First-principles data

[DFT (r2SCAN)] tetragonal indium aluminum nitride (InAl4N5) (I-4, #82), (100) face, t_film = 14.2 Å: theoretical smallest direct gap = 1.359 eV [observed: Al0.8In0.2N (alloy, P63mc): band gap = 4.44 eV (film, in the basal plane, 300 K, spectroscopic ellipsometry)]
[hybrid DFT (HSE06)] orthorhombic tin silicide (Sn2Si3) (Imma, #74): theoretical smallest direct gap = 0.319 eV
[DFT (LDA)] rhombohedral gallium aluminum nitride (Ga2Al3N5) (R3m, #160): theoretical smallest direct gap = 3.087 eV [observed: Ga2Al3N5 (alloy, P63mc): band gap = 5.0 eV (film, 10 K, band-edge photoluminescence peak)]
[revTPSS] trigonal strontium zinc arsenide (SrZn2As2) (P-3m1, #164), constrained to the SrZn2P2 lattice: theoretical smallest direct gap = 0.747 eV
[optB86b-vdW] orthorhombic scandium gallium aluminum arsenide (ScGaAl3As5) (Imm2, #44): theoretical smallest direct gap = 1.141 eV
[hybrid DFT (HSE06)] HgIn4As4Se (R3m): theoretical smallest direct gap = 0.268 eV
[r²SCAN+SOC] monoclinic lutetium indium selenide (LuInSe2) (Cm, #8): theoretical smallest direct gap = 2.066 eV
[hybrid DFT (HSE06)] tetragonal potassium zinc fluoride (K3Zn2F7) (I4/mmm, #139), +1.6% (100) biaxial strain: theoretical smallest direct gap = 7.835 eV
[WC] trigonal GeSi3 (P3m1, #156): theoretical smallest direct gap = 0.616 eV
[N12-SX] tetragonal magnesium boronitride (P4/mmm, #123), -2% (001) biaxial strain: theoretical smallest direct gap = 1.879 eV
[hybrid DFT (HSE06)] cubic rubidium calcium tribromide (Pm-3m, #221): theoretical smallest direct gap = 5.537 eV
[hybrid DFT (HSE06)] monoclinic In5P3As2 (Cm, #8), at 2 GPa: theoretical smallest direct gap = 1.174 eV [observed: In5P3As2 (alloy, F-43m): band gap = 0.93 eV (film, 4 K, photoluminescence)]
[GW (G0W0 from HSE06)] RbTlPdF3Br (Pm), -1% biaxial strain in the (001) plane: theoretical smallest direct gap = 4.798 eV
[DFT-PBEsol] SrGaTlS4 (P4/nbm): theoretical smallest direct gap = 1.765 eV
[hybrid DFT (HSE06)] γ-dimagnesium silicate, -3.6% (001) biaxial strain: theoretical smallest direct gap = 7.401 eV [observed: unstrained Mg2SiO4 (forsterite, Pnma): band gap = 8.7 eV (300 K, normal-incidence specular reflectance)]
[WC] hexagonal potassium tantalum selenide (KTaSe2) (P63/mmc, #194): theoretical smallest direct gap = 1.187 eV
[hybrid DFT (HSE06)] trigonal potassium lithium beryllium arsenide (KLiBe2As2) (P-3m1, #164), constrained to the KLiBe2P2 lattice: theoretical smallest direct gap = 2.170 eV
[DD-r²SCANH] BaTiAs2O8 (C2/m): theoretical smallest direct gap = 5.678 eV
[HSE06+D3(BJ)] rhombohedral bismuth gallium selenide (Bi3GaSe6) (R3m, #160): theoretical smallest direct gap = 0.676 eV, hole mass (harmonic mean over directions) = 0.255 m_e
[SCAN0] orthorhombic magnesium zinc oxide (Mg3ZnO4) (Cmmm, #65), +1.2% (001) biaxial strain: theoretical smallest direct gap = 6.411 eV
[hybrid DFT (HSE06)] tetragonal Cs3Ag2Cl3IBr (I-4m2, #119): theoretical smallest direct gap = 3.779 eV
[r²SCAN+D3(BJ)] orthorhombic hydrogen chloride (Pnma, #62), at 3 GPa: theoretical smallest direct gap = 6.004 eV
[hybrid DFT (HSE06)] orthorhombic In4AlP4Sb(100) surface (Imm2, #44), t_film = 8.4 Å: theoretical smallest direct gap = 1.348 eV
[r²SCAN+D4] orthorhombic cesium silver arsenide (Cs2AgAs) (Cmcm, #63), +1.5% (001) biaxial strain: theoretical smallest direct gap = 1.328 eV